Calculated properties

Formula & Space group & Case & Theory & Remark & Result & experimental value \\
\hline
BaGa2O4 & Cmc21 & at 600 K & DFT-r2SCAN & - & percentage ratio of third-order to harmonic forces under classical thermal sampling 25; Γ$_{4ph}$ as a percentage of Γ$_{total}$ for heat-carrying phonons 16; percentage of lattice thermal conductivity from wave-like tunnelling 34 & - \\
(111) cubic PtZn$_{3}$ surface & Pm$\bar{3}$m, No. 221 & - & DFT-r2SCAN & - & electron work function 4.78 eV & - \\
tetragonal MgNbPt$_{6}$ & P4/mmm, No. 123 & - & DFT-r2SCAN & - & real part of the dielectric function at 633 nm 10; imaginary part of the dielectric function at 633 nm 30 & - \\
trigonal MnNpO$_{6}$Ti & P$\bar{3}$1c, No. 163 & - & r2SCAN+U & - & shortest Ti–O bond length 1.97 Å; shortest Np–O bond length 2.06 Å; shortest Mn–O bond length 2.23 Å & - \\
monoclinic Np$_{2}$PuRb$_{3}$S$_{6}$ & C2/m, No. 12 & - & r2SCAN+rVV10 & - & calculated E$_{g}$ (direct) 0.74 eV & - \\
BaMg2Sb2 & C2/c & neutral Sb interstitial, 40-atom cell, from the pure elements & DFT (LDA) & doubtful: it includes the strain energy of another functional's geometry & formation enthalpy 0.94 eV & - \\
orthorhombic ordered InP$_{0.5}$As$_{0.5}$ & Pmn2$_{1}$, No. 31 & - & DFT-HSE06 & - & calculated minimum vertical band gap 0.830 eV & - \\
rhombohedral F$_{6}$NaRb$_{2}$Yb & R$\bar{3}$, No. 148 & - & DFT-r2SCAN & - & maximum integrated spin magnetization within an atomic sphere 0.96 μ_B & - \\
YAuS2 & R-3m & P on S's site, in the growth that favours it most & r2SCAN+rVV10 with HSE06 band edges & - & formation energy in the +1 charge state with the Fermi level at the valence band maximum 2.96 eV; formation energy in the 0 charge state with the Fermi level at the valence band maximum 3.38 eV; formation energy in the -1 charge state with the Fermi level at the valence band maximum 4.34 eV & - \\
monoclinic Ba$_{2}$Cd$_{2}$Cu$_{2}$S$_{5}$ & C2/m, No. 12 & at T = 300 K & DFT-r2SCAN & - & median group velocity of heat-carrying phonons along the direction of lowest thermal conductivity 1.2 km/s; median relaxation time τ of the heat carriers in the most thermally resistive direction 9.4 ps & - \\
orthorhombic AsLaNZn$_{2}$ & Cmcm, No. 63 & - & DFT-r2SCAN & - & lanthanum 5d density of states at the Fermi energy per eV per lanthanum atom 0.23; lanthanum 4f density of states at the Fermi energy per eV per lanthanum atom 0.051; zinc 3d density of states at the Fermi energy per eV per zinc atom 0.005; arsenic 4s density of states at the Fermi energy per eV per arsenic atom 0.020; arsenic 4p density of states at the Fermi energy per eV per arsenic atom 0.098; nitrogen 2p density of states at the Fermi energy per eV per nitrogen atom 0.032 & - \\
L10 FeGaNi$_{2}$ & I4/mmm, No. 139 & - & DFT-r2SCAN & - & ħω_p 6.52 eV; root-mean-square Fermi velocity 3.81 ×10⁵ m/s; product of electrical resistivity ρ and carrier mean free path λ 8.23 ×10⁻¹⁶ Ω m²; ħω_p,min 6.42 eV; largest principal plasma frequency 6.72 eV; figure of merit ρλ along the optimal transport axis 7.96 ×10⁻¹⁶ Ω m² & - \\
monoclinic Sc$_{6}$Se$_{3}$Si$_{2}$Sn & C2/m, No. 12 & - & DFT-r2SCAN & - & free-carrier plasma energy without interband screening 2.42 eV; minimum principal-axis bare plasma energy ħω_p,min 2.16 eV; lowest plasmon energy 16.45 eV; total solar absorptance of an opaque surface 55 %; luminous transmittance of a 10 nm thick film 35 %; width of the hyperbolic frequency range 0.00 eV & - \\
rhombohedral B$_{6}$BrK$_{3}$O$_{10}$ & R3m, No. 160 & - & optB88-vdW & - & calculated E$_{g}$ (direct) 5.17 eV & - \\
chalcopyrite ZnGeAs2 & I-42d & - & vdW-DF3-opt2 & - & incompressibility 62 GPa & - \\
orthorhombic CaLaPd$_{2}$Si$_{4}$ & Amm2, No. 38 & - & r2SCAN+rVV10 & - & DOS near E$_{F}$ (about ±0.2 eV) 0.387 states/eV per atom & - \\
clinocervantite (O$_{2}$Sb) & - & oxygen vacancy, 8f site at (0.19, 0.45, 0.68) & DFT-HSE06 & - & (0/+2) transition level above the valence band 1.73 eV; (0/+2) transition level below the conduction band 1.78 eV; (-1/0) acceptor level above the valence band 2.45 eV; (-1/0) acceptor level below the conduction band 1.06 eV; (-2/-1) double acceptor level above the valence band 2.49 eV; (-2/-1) double acceptor level below the conduction band 1.02 eV & - \\
TiNbRu4Ga2 & P4/mmm & (113) surface & DFT-PBEsol & - & electron work function 4.31 eV & - \\
ZrTiAu4 & P4/mmm & - & DFT-r2SCAN & - & net spin moment 0.06 μB/atom & - \\
Im-3m Li(111) on Pm-3m YPd3(111), fit 2 & - & - & r2SCAN+rVV10 & - & work of separation W$_{sep}$ 2.04 J m-2; smallest cross-interface atomic separation 2.46 Å; ΔΦ (film relative to the substrate) -1.22 eV & - \\
monoclinic HoLiO$_{8}$W$_{2}$ & P2/c, No. 13 & - & DFT-r2SCAN & - & ΔH$_{f}$ -2.76 eV per atom & - \\
hexagonal Mn$_{2}$Nb & P6$_{3}$/mmc, No. 194 & - & MS2 & - & ΔH$_{f}$ -0.11 eV per atom & formation enthalpy = -45.2 kJ/mol (at 298 K, by drop calorimetry) \\
tetragonal B$_{2}$IrRuY & I$\bar{4}$m2, No. 119 & - & DFT-r2SCAN & - & yttrium 4d density of states at the Fermi energy per eV per yttrium atom 0.28; ruthenium 4d density of states at the Fermi energy per eV per ruthenium atom 0.21; iridium 5d density of states at the Fermi energy per eV per iridium atom 0.14; boron 2p density of states at the Fermi energy per eV per boron atom 0.11 & - \\
monoclinic Ba$_{2}$Cs$_{2}$NpO$_{6}$ & C2/m, No. 12 & - & r2SCAN+U & - & main component V$_{zz}$ of the EFG tensor at Cs -15.5 ×10²¹ V/m²; (V$_{xx}$ − V$_{yy}$)/V$_{zz}$ at the Cs site 0.17; Cs NQCC (absolute value) 1.28 MHz; Cs NQR frequency ν$_{NQR}$ (highest line) 0.275 MHz; main component V$_{zz}$ of the EFG tensor at Ba 18.0 ×10²¹ V/m²; (V$_{xx}$ − V$_{yy}$)/V$_{zz}$ at the Ba site 0.40 & - \\
monoclinic IrNiY$_{3}$ & C2/m, No. 12 & - & DFT-r2SCAN & - & g(E$_{F}$) 0.81 per eV per atom & - \\
monoclinic N$_{2}$O$_{11}$Ra$_{2}$Ti$_{6}$ & Cm, No. 8 & - & DFT-r2SCAN & - & energy above the convex hull 14 meV/atom; cohesive energy per atom 6.48 eV per atom; D$_{calc}$ 5.69 g cm⁻³; heat of formation with spin-orbit effects included -3.061 eV per atom & - \\
(11$\bar{2}$) monoclinic LaMnO$_{6}$SbSr surface & Pc, No. 7 & - & DFT-r2SCAN & may be polar & surface formation energy 1.04 J m-2 & - \\
Ti3Os5Ge2 & I4/m & - & DFT-r2SCAN & - & incompressibility 274 GPa & - \\
orthorhombic CRu$_{2}$ScSi & Cmcm, No. 63 & - & DFT-r2SCAN & - & free-carrier plasma energy without interband screening 3.37 eV; minimum principal-axis bare plasma energy ħω_p,min 3.13 eV; lowest plasmon energy 19.08 eV; total solar absorptance of an opaque surface 47 %; luminous transmittance of a 10 nm thick film 24 %; width of the hyperbolic frequency range 0.00 eV & - \\
Au$_{1-x}$Pt$_{x}$ (x = 0.508) & Fm$\bar{3}$m, No. 225 & random solid solution & DFT-r2SCAN & - & ΔH$_{mix}$ 46.8 meV/atom; Ω (regular solution model) 0.187 eV per shared site; D$_{calc}$ 19.94 g cm⁻³; relative excess volume V^E/V$_{Vegard}$ -0.3 % & - \\
Sr2Rh2Sn3 & C2/m & - & DFT-r2SCAN & - & free-carrier plasma energy without interband screening 3.53 eV; minimum principal-axis bare plasma energy ħω_p,min 3.12 eV; lowest plasmon energy 12.70 eV; total solar absorptance of an opaque surface 49 %; luminous transmittance of a 10 nm thick film 32 %; width of the hyperbolic frequency range 0.00 eV & - \\
R-3m PtTe(0001) on Pnma Ir2Si(001) & - & - & r2SCAN+rVV10 & - & work of separation W$_{sep}$ 1.51 J m-2; smallest cross-interface atomic separation 2.52 Å; ΔΦ (film relative to the substrate) -0.30 eV & - \\